Simulation summary

Compound & Symmetry & expt. & Functional & HSE06 refractive index & Optical birefringence from the HSE06 hybrid functional \\
\hline
SiB3 & P2/m & - & HSE06, on the structure from r2SCAN, of the electrons alone, at long wavelengths & 3.111 & 0.488 \\
northupite (Na3MgC2O6Cl) & - & refractive index = 1.5144 (northupite, single crystal, at 589 nm) & HSE06, on the structure from r2SCAN, of the electrons alone, at long wavelengths & 1.502 & 0.000 \\
Nb3ZnLiO9 & P3c1 & - & HSE06, on the structure from r2SCAN, of the electrons alone, at long wavelengths & 2.202 & 0.067 \\
CdNa2O2 & Pbcn & - & HSE06, on the structure from r2SCAN, of the electrons alone, at long wavelengths & 1.841 & 0.178 \\
3R-MoSe2 & R3m & MoSe2 (2H, P63/mmc): refractive index = 4.93 (at 590 nm, Kramers-Kronig reflectivity); MoSe2 (layered, uniaxial, P63/mmc): size of the birefringence = 1.44 (at 1550 nm, optically negative, spectroscopic ellipsometry) & HSE06, on the structure from r2SCAN+rVV10, of the electrons alone, at long wavelengths & 3.555 & 1.408 \\
Ruddlesden–Popper Sr3Ti2O7 & I4/mmm & - & HSE06, on the structure from r2SCAN, of the electrons alone, at long wavelengths & 2.121 & 0.026 \\
B2CS & I-42d & - & HSE06, on the structure from r2SCAN, of the electrons alone, at long wavelengths & 2.670 & 0.107 \\
Rb2UTiO6 & R3m & - & HSE06, on the structure from r2SCAN, of the electrons alone, at long wavelengths & 2.255 & 0.020 \\
ZnCuP & F-43m & - & HSE06, on the structure from r2SCAN, of the electrons alone, at long wavelengths & 3.832 & 0.000 \\
CsBrClF & Cm & - & HSE06, on the structure from r2SCAN, of the electrons alone, at long wavelengths & 1.651 & 0.381 \\